DFT results

## Hg4MgSe4Te2Zn (Cm)
SevenNet-l3i5 (machine-learned potential) results
average volume per atom: 31.0 Å3/atom

## C32H22O2 (P2_1/c)
HSE06+D3 results
average volume per atom: 9.6 Å3/atom
measured: volume = 9.72 Å³/atom (93 K, diffraction)

## Ga2LaRh3 (P6/mmm)
DFT-r2SCAN results
average volume per atom: 17.5 Å3/atom

## ISSc (Pmmn)
revPBE+D3 results
remark: it relaxed far from the starting structure
average volume per atom: 27.7 Å3/atom

## NbW3Si8 (Pmmm)
DFT-PBEsol results
average volume per atom: 13.6 Å3/atom

## MnFePd6 (P4/mmm)
DFT-r2SCAN results
average volume per atom: 14.6 Å3/atom

## Au2HgS2SnTe2 (Fmm2)
PET-MAD-S 1.6 (machine-learned potential) results
average volume per atom: 28.5 Å3/atom

## HfO5Y2 (P-1)
DFT-r2SCAN results
average volume per atom: 13.9 Å3/atom

## K2Mg(H2P2O7)2·2H2O (P-1)
DFT-r2SCAN results
average volume per atom: 11.5 Å3/atom

## AlBGe4O12Tl2 (I-4)
DFT-r2SCAN results
average volume per atom: 15.0 Å3/atom

## PaSSe2 (P2_1/m)
r2SCAN+rVV10 results
average volume per atom: 24.4 Å3/atom

## Fe3NiS6 (R-3)
N12 results
remark: doubtful
average volume per atom: 14.0 Å3/atom

## GeSi3 (P-4m2)
DFT-r2SCAN results
average volume per atom: 20.7 Å3/atom

## AlAs4In3 (P3m1)
DFT (LDA) results
average volume per atom: 26.2 Å3/atom

## Co2V2O7 (cobalt pyrovanadate) (C2/c)
DFT-PBEsol results
average volume per atom: 12.8 Å3/atom
measured: Co2V2O7 (P21/c): volume = 11.71 Å³/atom (diffraction)

## Na2Mg(PO4)F (Pbcn)
DFT-r2SCAN results
average volume per atom: 11.5 Å3/atom
measured: volume = 11.78 Å³/atom (diffraction)